Re in Fm-3m | DFT-PBEsol | mean linear thermal expansion coefficient at 300 K 6.381 10⁻⁶/K | mean Grüneisen parameter at 300 K 2.663 | heat capacity at constant pressure at 300 K 25.12 J/(mol K) | entropy at 298.15 K 38.77 J/(mol K); vs measured: Re (P63/mmc): Grüneisen parameter 2.44, heat capacity 25.3 J/(mol K) (300 K); Re (hcp, P63/mmc): linear thermal expansion coefficient 6.7 10⁻⁶/K (293 K), standard entropy 36.482 J/(mol K) (298 K)
TiCrH<sub>3</sub> in No. 129, element: H | a learned potential, harmonic, at constant volume, on a structure that the potential relaxed and DFT didn't | harmonic heat capacity at 298 K by a learned potential 50.5 J/(mol K)
L12 AuCu<sub>3</sub> | DFT-PBEsol | lowest optical phonon at the zone centre (negative if imaginary) 125.5 cm⁻¹ | mean linear thermal expansion coefficient at 300 K 13.54 10⁻⁶/K | mean Grüneisen parameter at 300 K 2.278 | heat capacity at constant pressure at 300 K 98.52 J/(mol K) | entropy at 298.15 K 142.00 J/(mol K); vs measured: linear thermal expansion coefficient 15.9 10⁻⁶/K (Cu3Au I, ordered, 293 K), heat capacity 24.5 J/(mol K) for Cu0.75Au0.25 (298.15 K, isothermal calorimetry), standard entropy 37.15 J/(mol K) for Cu0.75Au0.25 (S(298.15 K) - S(0) from isothermal calorimetry)
CsHoZnTe3 in Cmcm | PBEsol, harmonic | vibrational entropy at 298 K by PBEsol 292.2 J/(mol K) | lowest phonon among the waves that double the cell (negative if imaginary) by PBEsol 10 cm⁻¹ | highest phonon at Γ without the LO shift by PBEsol 186 cm⁻¹ | mean phonon frequency by PBEsol 93 cm⁻¹ | zero-point energy by PBEsol 17.3 meV per atom | ratio of the lowest phonon gap's upper edge to its lower (1 if there is no gap) by PBEsol 1
Na<sub>2</sub>O in No. 225 | DFT-PBEsol | mean linear thermal expansion coefficient at 300 K 26.48 10⁻⁶/K | mean Grüneisen parameter at 300 K 1.474 | heat capacity at constant pressure at 300 K 69.18 J/(mol K) | entropy at 298.15 K 74.85 J/(mol K); vs measured: heat capacity 68.2 J/(mol K) (C1 type, 298 K), standard entropy 75.06 J/(mol K) (298.15 K)
NiRu in P4/mmm | DFT-PBEsol | lowest optical phonon at the zone centre (negative if imaginary) 184.8 cm⁻¹ | mean linear thermal expansion coefficient at 300 K 8.643 10⁻⁶/K | mean Grüneisen parameter at 300 K 2.209 | heat capacity at constant pressure at 300 K 49.14 J/(mol K) | entropy at 298.15 K 59.92 J/(mol K)
NiCoO<sub>2</sub> in No. 166 | a learned potential, harmonic, at constant volume, on a structure that the potential relaxed and DFT didn't | harmonic heat capacity at 298 K by a learned potential 82.0 J/(mol K)
TiIrH<sub>3</sub> in No. 63, element: H | PET-MAD, harmonic (on a structure that the potential relaxed and DFT didn't) | ratio of the lowest phonon gap's upper edge to its lower (1 if there is no gap) by a learned potential 1.69 | zero-point energy by a learned potential 130.1 meV per atom | vibrational entropy at 298 K by a learned potential 74.5 J/(mol K) | harmonic heat capacity at 298 K by a learned potential 67.5 J/(mol K) | mean frequency of H's vibrations by a learned potential 1056 cm⁻¹ | root-mean-square displacement of H along one axis at 298 K by a learned potential 0.150 Å
reidite (ZrSiO<sub>4</sub>) | DFT-PBEsol | lowest optical phonon at the zone centre (negative if imaginary) 197.8 cm⁻¹ | mean linear thermal expansion coefficient at 300 K 4.338 10⁻⁶/K | mean Grüneisen parameter at 300 K 1.109 | heat capacity at constant pressure at 300 K 100.32 J/(mol K) | entropy at 298.15 K 79.32 J/(mol K); vs measured: ZrSiO4 (I41/amd): standard entropy 84.026 J/(mol K) (single crystal, 298.15 K); ZrSiO4 (zircon, I41/amd): linear thermal expansion coefficient 4.62 10⁻⁶/K (298 to 1273 K), Grüneisen parameter 0.89 (from thermal expansion, bulk modulus and specific heat, from elastic constants), heat capacity 98.8 J/(mol K) (298 K)
Zr<sub>2</sub>Fe in No. 140 | PET-OMAD-S (machine-learned potential) | lowest optical phonon at the zone centre (negative if imaginary) 95.92 cm⁻¹ | mean linear thermal expansion coefficient at 300 K 7.380 10⁻⁶/K | mean Grüneisen parameter at 300 K 1.160 | heat capacity at constant pressure at 300 K 72.45 J/(mol K) | entropy at 298.15 K 110.55 J/(mol K)
YB<sub>2</sub>C<sub>2</sub> in No. 55 | PBEsol, quasi-harmonic to first order, at constant pressure, with the electrons' part, if any | heat capacity at constant pressure at 300 K by PBEsol 70.5 J/(mol K)
rock-salt ZrN | DFT-PBEsol | mean linear thermal expansion coefficient at 300 K 6.070 10⁻⁶/K | mean Grüneisen parameter at 300 K 1.774 | heat capacity at constant pressure at 300 K 39.84 J/(mol K) | entropy at 298.15 K 37.16 J/(mol K); vs measured: linear thermal expansion coefficient 7.03 10⁻⁶/K (293 to 953 K), heat capacity 42 J/(mol K) (cubic), standard entropy 9.2 cal/(mol K) (298 K)
Cs<sub>2</sub>TeO<sub>3</sub> in No. 157 | PBEsol, harmonic, at constant volume | harmonic heat capacity at 298 K by PBEsol 130.8 J/(mol K)
monoclinic LaTaO<sub>4</sub> | r2SCAN, harmonic | ratio of the lowest phonon gap's upper edge to its lower (1 if there is no gap) by r2SCAN 1 | zero-point energy by r2SCAN 61.9 meV per atom | vibrational entropy at 298 K by r2SCAN 131.4 J/(mol K)
alpha-Mg<sub>3</sub>Sb<sub>2</sub> | DFT-PBEsol | entropy at 298.15 K 185.60 J/(mol K); vs measured: standard entropy 136.7 J/(mol K) (298 K)
La<sub>2</sub>MgNiO<sub>6</sub> in No. 148, element: Ni | PBEsol, harmonic | ratio of the lowest phonon gap's upper edge to its lower (1 if there is no gap) by PBEsol 1.17 | zero-point energy by PBEsol 62.9 meV per atom | vibrational entropy at 298 K by PBEsol 204 J/(mol K) | harmonic heat capacity at 298 K by PBEsol 195 J/(mol K) | mean frequency of Ni's vibrations by PBEsol 370 cm⁻¹